rhombohedral P<sub>2</sub>S<sub>6</sub>Sn [R3, #146], start: HSE06
functional: GW (G0W0@HSE06)
computed energy band gap: 2.52 eV
experiment: band gap = 2.3 eV (layered rhombohedral R3, single crystal, UV-Vis-NIR transmission)

orthorhombic Cs<sub>2</sub>InKSb<sub>2</sub> [Ibam, #72]
functional: DFT (PBE)
enthalpy of formation: -0.47 eV per atom

hexagonal Ca<sub>2</sub>S<sub>4</sub>SrTh [P6<sub>3</sub>/mmc, #194]
functional: r2SCAN+rVV10
calculated density: 4.58 g/cm3
energy relative to competing phases: 54 meV/atom
cohesive energy per atom: 5.46 eV per atom

trigonal BiPdTe [P-3m1, #164]
functional: PBEsol with the coupling to phonons
γ: 4.97 mJ/(mol K²)

monoclinic As<sub>3</sub>In<sub>2</sub>LaSr [P2<sub>1</sub>/m, #11]
functional: HSE06 with spin-orbit coupling
HSE06 band gap including spin–orbit coupling: 0.41 eV
signed inversion gap at the HSE06 level (positive if normal, negative if inverted): 0.41 eV
HSE06 topological band gap: 0.00 eV

hexagonal AuKTl<sub>2</sub> [P6<sub>3</sub>/mmc, #194]
functional: r2SCAN meta-GGA
calculated density: 8.90 g/cm3
cohesive energy per atom: 2.27 eV per atom
electronic density of states at the Fermi level N(E<sub>F</sub>): 0.49 per eV per atom

tetragonal CaNi<sub>2</sub>P<sub>2</sub> [I4/mmm, #139]
functional: DFT (PBEsol)
bulk resistivity at room temperature: 12.4 μΩ·cm

GdO(OH) [P4/nmm]
functional: r2SCAN meta-GGA
computed E<sub>g</sub> (direct): 4.48 eV

Pt2BiSb [P-6m2]
functional: r2SCAN meta-GGA
calculated density: 13.61 g/cm3
energy relative to competing phases: 18 meV/atom
cohesive energy per atom: 4.39 eV per atom
electronic density of states at the Fermi level N(E<sub>F</sub>): 0.46 per eV per atom

cubic AgPtSc<sub>2</sub> [Fm-3m, #225]
functional: DFT (PBEsol)
calculated density: 8.99 g/cm3
electronic density of states at the Fermi level N(E<sub>F</sub>): 0.70 per eV per atom

orthorhombic C<sub>7</sub>F<sub>2</sub>O<sub>3</sub>Sr<sub>2</sub> [Amm2, #38]
functional: r2SCAN+rVV10
calculated density: 3.20 g/cm3
energy relative to competing phases: 108 meV/atom
cohesive energy per atom: 6.58 eV per atom

tetragonal LaReSi [P4/nmm, #129]
functional: r2SCAN meta-GGA
energy relative to competing phases: 138 meV/atom
electronic density of states at the Fermi level N(E<sub>F</sub>): 0.83 per eV per atom

monoclinic GeO<sub>12</sub>Si<sub>4</sub>Sn [C2, #5]
functional: PBE+D3
remark: doubtful: it includes the strain energy of another functional's geometry
enthalpy of formation: -2.30 eV per atom

K2AlH5 [P4/mmm]
functional: HSE06 hybrid DFT
magnetic moment per atom: 0.00 Bohr magnetons per atom

orthorhombic F<sub>4</sub>MgMn [Pnc2, #30]
functional: r2SCAN+U+rVV10
calculated density: 3.68 g/cm3
energy relative to competing phases: 11 meV/atom

monoclinic nickel diphosphide
functional: DD-r2SCANH
E<sub>g</sub>^dir − E<sub>g</sub> (DD-r2SCANH): 0.05 eV

tetragonal Ac<sub>4</sub>Mn<sub>3</sub>NiO<sub>12</sub> [P4/m, #83]
functional: r2SCAN+U
largest site-resolved magnetic moment: 3.43 Bohr magnetons
saturation magnetisation μ_0M_s: 0.61 T
magnitude of the spin polarization at the Fermi level: 100 %
energy of the lowest non-ferromagnetic order relative to the ferromagnetic state: 50 meV per magnetic atom

rhombohedral CoF<sub>8</sub>Pb [R-3, #148]
functional: r2SCAN meta-GGA
enthalpy of formation: -1.85 eV per atom

trigonal Ac<sub>4</sub>Mn [P-3m1, #164]
functional: r2SCAN meta-GGA
largest site-resolved magnetic moment: 4.34 Bohr magnetons
saturation magnetisation μ_0M_s: 0.19 T
magnitude of the spin polarization at the Fermi level: 15 %
energy of the lowest non-ferromagnetic order relative to the ferromagnetic state: 125.6 meV per magnetic atom

BiAuO2 [C2/m]
functional: r2SCAN meta-GGA
average volume per atom: 18.1 Å³ per atom

tetragonal ClCsF<sub>2</sub> [I4/mcm, #140]
functional: r2SCAN meta-GGA
average volume per atom: 23.3 Å³ per atom

LaHg2 [P6/mmm]
functional: PET-OMAD-S (machine-learned potential)
C<sub>44</sub>: 21.88 GPa
Poisson's ratio ν<sub>H</sub> in the Hill approximation: 0.310
longitudinal sound speed in the polycrystalline material: 2.781 km/s
S-wave velocity of the polycrystalline material: 1.458 km/s
Debye temperature from elastic constants: 165.8 K

rhombohedral BaCr<sub>2</sub>O<sub>8</sub>Rb<sub>2</sub> [R-3m, #166]
functional: r2SCAN meta-GGA
average volume per atom: 16.6 Å³ per atom

cubic As<sub>4</sub>Cu<sub>3</sub>Nd<sub>3</sub> [I-43d, #220]
functional: r2SCAN+rVV10
calculated density: 7.74 g/cm3
energy relative to competing phases: 109 meV/atom

orthorhombic barium telluride (BaTe) [Cmcm, #63]
functional: r2SCAN+rVV10
calculated density: 5.49 g/cm3
energy relative to competing phases: 103 meV/atom
cohesive energy per atom: 4.38 eV per atom
experiment: BaTe (Fm-3m): cohesive energy = 707 kJ/mol (heats of formation); BaTe (phase not stated): density = 5.13 g/cm³ (cubic)

rhombohedral CrCs<sub>4</sub>S<sub>4</sub> [R3c, #161]
functional: DFT (PBE)
calculated density: 3.10 g/cm3
energy relative to competing phases: -76 meV/atom
cohesive energy per atom: 3.17 eV per atom

monoclinic CoKMn<sub>2</sub>O<sub>6</sub> [Cm, #8]
functional: r2SCAN+U
enthalpy of formation: -1.81 eV per atom

tetragonal silver hexafluorotantalate (AgTaF<sub>6</sub>) [P4<sub>2</sub>/mcm, #132]
functional: HSE06 hybrid DFT
computed energy band gap: 5.53 eV

zinc-doped GaSb with a dopant concentration of 10^16.5 cm⁻³, grown at 700 °C and anion share 0.05
functional: VASP (PBEsol)
log₁₀ of the hole density in cm⁻³: 19.73
decimal logarithm of the compensation charge density in cm⁻³: 15.83
log₁₀ solid solubility (cm⁻³): 20.57
solute supersaturation Δμ: -1.07 eV

TaAl [P4/mmm]
functional: r2SCAN meta-GGA
average volume per atom: 16.6 Å³ per atom

marcasite-type ruthenium diantimonide
functional: HSE06 hybrid DFT
computed E<sub>g</sub> (direct): 0.92 eV
experiment: smallest direct gap = 0.79 eV (orthorhombic marcasite-type, single crystal, along c, infrared reflectivity)

monoclinic Br<sub>3</sub>ClMg<sub>2</sub> [Cm, #8]
functional: RPBE+D3
remark: doubtful
harmonic average of the effective mass of holes over crystal directions: 0.992 m0